Computed values

nitrogen dioxide (space group P1) / HSE06 / calculated band gap 3.40 eV
Ga4Te3Se (space group P3m1), at 3 GPa / r2SCAN+D3(BJ) / calculated band gap 0.38 eV
Cs4SiTe4 (space group P-43n) / r2SCAN+rVV10 / calculated band gap 2.30 eV
AlVO4 (space group F-43m) / LC-ωPBE / calculated band gap 10.62 eV
Sr3MgIn2 (space group P4/mmm) / HSE06 / calculated band gap 0.00 eV
As2Se5 (space group Fdd2) / HSE06 / calculated band gap 2.39 eV
ordered BeTe0.5Se0.5 (space group I-42d) / HSE06+D3 / calculated band gap 2.82 eV
Ru2Ni3Al3Si2 (space group Amm2) / HISS / calculated band gap 0.00 eV
Sn3S2Se4 (space group P-3m1) / HSE06+D3 / calculated band gap 1.48 eV
C16H13ClFN3O2S (space group P-1) / r2SCAN+rVV10 / calculated band gap 1.96 eV
Ag2CdVS2Te2 (space group Fmm2) / HSE06 (remark: doubtful) / calculated band gap 0.20 eV
(1 0 0)-oriented BaRh2Zn2 surface (space group I4/mmm), 9.0 Å slab / HISS / calculated band gap 0.00 eV
osmium diantimonide (space group Pnnm), r2SCAN-optimized structure / LC-ωPBE / calculated band gap 4.92 eV [observed: band gap = 0.2 eV]
CsRbTcI6 (space group P312) / r2SCAN+rVV10 / calculated band gap 1.48 eV
HoNiSb (space group F-43m) / r²SCAN (remark: 4f levels left out) / calculated band gap 0.40 eV [observed: band gap = 0.15 eV (thermal activation gap)]
cristobalite-like boron phosphate / HSEsol / calculated band gap 9.51 eV